When monoclinic K₂Ti₅O₈N₂ (#12) is calculated with HSE06, the calculated bandgap is 3.0 eV.
Experimentally, unstrained HfO2 (phase not stated) has a band gap of 5.8 eV (approximate value). When trigonal HfO₂ (#164) (shear strain of +1.8% between the [112̄0] and [0001] directions) is calculated with LDA, the calculated bandgap is 4.4 eV.
We ran r²SCAN on hexagonal MnSn (#194) and found that its calculated bandgap is 0.0 eV.
We ran HSE06 on tetragonal ordered CdTe₀.₂₅Se₀.₅S₀.₂₅ (#111) and found that its calculated bandgap is 1.5 eV.
We ran HSE06@PBE on rhombohedral Ba₂PI (#166) and found that its calculated bandgap is 1.9 eV.
We ran DD-r2SCANH on LiScSi₂O₆ clinopyroxene (#14) and found that its calculated bandgap is 9.2 eV.
We ran r²SCAN on hexagonal Sr₆GaGe (#174) and found that its calculated bandgap is 0.0 eV.
We ran r²SCAN on cubic LiCoH₃ (#221) and found that its calculated bandgap is 0.0 eV.
When hexagonal LiGaGe (#186) is calculated with HSE06, the calculated bandgap is 0.1 eV.
We ran r²SCAN on hexagonal ScTcSi (#189) and found that its calculated bandgap is 0.0 eV.
Experiment gives bulk ZrNCl (R-3m) a band gap of 2.5 eV. When a free-standing 2D crystal of beta-ZrNCl (1-layer slab) is calculated with PBE+D2, the calculated bandgap is 1.9 eV.
We ran r²SCAN on WMn2FeP4 (Cc) and found that its calculated bandgap is 0.0 eV.
We ran HSE03 on trigonal PbAs₂O₆ (#162) and found that its calculated bandgap is 3.3 eV.
We ran PBEsol on rhombohedral NaP₃ (#166) and found that its calculated bandgap is 0.8 eV.
When rhombohedral ZnRuPBi (#160) (at the lattice parameters of CdRuPBi) is calculated with r²SCAN, the calculated bandgap is 0.0 eV.
As measured, SiC (P63mc) has a band gap of 3.2 eV (2H). When 2H-SiC (P63mc) is calculated with PBE0, the calculated bandgap is 4.0 eV.
We ran r2SCANh on trigonal Ba₂Sr₂Nb₂O₉ (#147) and found that its calculated bandgap is 5.2 eV.
When β-CaB₄O₇ is calculated with DD-r2SCANH, the calculated bandgap is 10.7 eV.
As measured, Na3Sb (P63/mmc) has a band gap of 1.1 eV (hexagonal, n-type photocathode). When hexagonal Na₃Sb (#194) is calculated with HSE06@PBE, the calculated bandgap is 1.0 eV.
We ran r2SCAN0 on tetragonal NaLaSn₂O₆ (#123) and found that its calculated bandgap is 4.4 eV.
When rhombohedral CuPN₂ (#166) is calculated with DD-r2SCANH with spin-orbit coupling, the calculated bandgap is 1.5 eV.
We ran HSE06 on hexagonal CsCdSb (#194) and found that its calculated bandgap is 0.8 eV.
When orthorhombic SrSbAs (#63) is calculated with r2SCAN+rVV10, the calculated bandgap is 0.0 eV.
We ran HSE06 on monoclinic CuAuI₂ (#12) and found that its calculated bandgap is 2.2 eV.